Calculations on a (100)-oriented surface of Ti<sub>3</sub>Au<sub>4</sub> in #139 (8.4 Å film) with r2SCAN yield a mean distance to the closest neighbouring atom of 2.709 Å, a slab thickness between the outermost nuclei of 6.790 Å and a smallest interatomic separation of 2.674 Å. Calculations on YPt<sub>2</sub>B<sub>2</sub>C in #139 with r2SCAN yield a n(C 2p) per atom summed over filled states of 3.4 and a band center ε_2p − E<sub>F</sub> of occupied C states of -4.83 eV. With r2SCAN, we obtain for MgAg<sub>3</sub>Ga<sub>2</sub> in #65 (remark: metallic, and in good metals electrons carry most of the heat) a Pugh's ratio B/G of 3.64, a v<sub>l</sub> of 3.78 km/s, a shear wave velocity of 1.69 km/s, a mean sound speed of 1.91 km/s, a Debye temperature of 220 K and an amorphous limit of the lattice thermal conductivity of 0.60 W m⁻¹ K⁻¹. Calculations on monoclinic BaBiO<sub>3</sub> in #12 with HSE06 with spin–orbit coupling yield a thermoelectric power of the undoped crystal at 600 K with density-of-states scattering of -471 μV K⁻¹ and a thermoelectric power of the undoped crystal at 900 K with density-of-states scattering of -317 μV K⁻¹. Calculations on MnSn<sub>3</sub>S<sub>6</sub> in #11 with r2SCAN yield a maximum local spin magnetic moment μ<sub>spin</sub> within a sphere of 4.20 Bohr magnetons. With HSE06 with spin–orbit coupling, we obtain for InAs/InAlAs (In content 75%) on a (001) InAs substrate a barrier height for electrons going from InAs to In<sub>0.75</sub>Al<sub>0.25</sub>As of 0.315 eV, a barrier height for holes going from InAs to In<sub>0.75</sub>Al<sub>0.25</sub>As of 0.059 eV, a computed energy gap of InAs of 0.300 eV and a computed energy gap of In<sub>0.75</sub>Al<sub>0.25</sub>As of 0.674 eV. Calculations on In<sub>2</sub>GaBi in #123 with r2SCAN+rVV10 yield a formation energy per atom of 0.1 eV atom⁻¹. With r2SCAN, we obtain for TaNi<sub>6</sub>Ga in #123 a V/N of 12 Å³ per atom. Calculations on MnInTiTe<sub>3</sub> in #11 with r2SCAN+rVV10 yield an absolute local spin moment on Mn including SOC of 4.04 Bohr magnetons and an absolute local spin moment on Ti including SOC of 0.83 Bohr magnetons. Calculations on Na<sub>2</sub>IrF<sub>6</sub> in #136 with r2SCAN shifted to the HSE06 gap yield a computed blueshift of the absorption onset from the bandgap of 0.11 eV, a direct absorption onset at α = 10 μm⁻¹ of 5.70 eV, an α<sub>dir</sub>(589 nm) of 0.042 per μm and a photovoltaic efficiency limit of a 0.5 μm film from direct optical transitions of 5.6 %. Calculations on LaMg<sub>2</sub>AuSn in #107 with r2SCAN yield a ρ × λ (worst axis) of 31.9 ×10⁻¹⁶ Ω m². With PBEsol, we obtain for Cs<sub>2</sub>MoO<sub>2</sub>S<sub>2</sub> in #15 (-3.6% biaxial strain in the (001) plane) (remark: without LO-TO splitting) a highest-frequency Γ mode without LO–TO splitting of 873 1/cm. With r2SCAN, we obtain for YSc2Al2 in Cmcm an unscreened Drude plasma energy of 2.75 eV, an unscreened plasma energy (minimum over polarisation directions) of 1.93 eV, an energy of the lowest-lying plasmon of 13.58 eV, a LSPR quality factor −ε′/ε″ (λ = 633 nm) of 0.01, a solar absorptance α<sub>s</sub> (opaque) of 43 % and a fraction of daylight transmitted by a 10-nm-thick film of 20 %. Calculations on Mo<sub>3</sub>WTe<sub>8</sub> in #44 (-1.6% uniaxial strain along [100]) with r2SCAN+rVV10 yield a total energy per atom referenced to zero strain of 2.734 meV per atom and a uniaxial tensile stress (negative in compression) of -2.073 GPa. With r2SCAN+rVV10, we obtain for Rb2InAlSe4 in Fddd an EFG V<sub>zz</sub> (Se) of -18.4 ×10²¹ V/m² and an EFG asymmetry parameter η at the Se site of 0.52. With rev-vdW-DF2, we obtain for rock salt NbN a V/N of 11 Å³ per atom. In the lab, it shows a volume of 10.47 Å³/atom (diffraction).